First-principles data

According to r2SCAN meta-GGA, Ni5Pt3Al2 (Pm) has a cell volume per atom of 12.5 Å³ per atom. According to r2SCAN meta-GGA, MgNiRh4Ga2 (P4/mmm, #123) has a cell volume per atom of 13.4 Å³ per atom. According to DFT (PBEsol), GaAlSe2 (I4/mcm, #140) has a cell volume per atom of 22.3 Å³ per atom. According to MACE-MPA-0 (machine-learned potential), CuAsSe (Pnma, #62) has a cell volume per atom of 22.2 Å³ per atom. In experiments on CuAsSe (Pbcn), the volume is 21.29 Å³/atom (diffraction). At the r2SCAN+U level, Cu3CdO4 (Pm-3n, #223) shows a cell volume per atom of 10.7 Å³ per atom. According to r2SCAN meta-GGA, Pb(SCN)Cl (Pnma, #62) has a cell volume per atom of 21.1 Å³ per atom. Measurements on it find a volume of 20.74 Å³/atom (293 K, diffraction). According to r2SCAN meta-GGA, bismuth oxide (Bi2O3) (Fdd2, #43) has a cell volume per atom of 17.6 Å³ per atom. Experimentally, Bi2O3 (P-421c) has a volume of 16.88 Å³/atom (diffraction). At the r2SCAN meta-GGA level, NaLiZnS2 (P3m1, #156) shows a cell volume per atom of 18.2 Å³ per atom. According to r2SCAN meta-GGA, Sc2Se2S (C2/m, #12) has a cell volume per atom of 23.7 Å³ per atom. At the r2SCAN meta-GGA level, Ni2CuAu (I-4m2) shows a cell volume per atom of 12.5 Å³ per atom. According to r2SCAN meta-GGA, Y3Pd2Cu (P2_1/m, #11) has a cell volume per atom of 22.1 Å³ per atom. According to r2SCAN meta-GGA, Mg8IrBi2 (C2/m, #12) has a cell volume per atom of 22.8 Å³ per atom.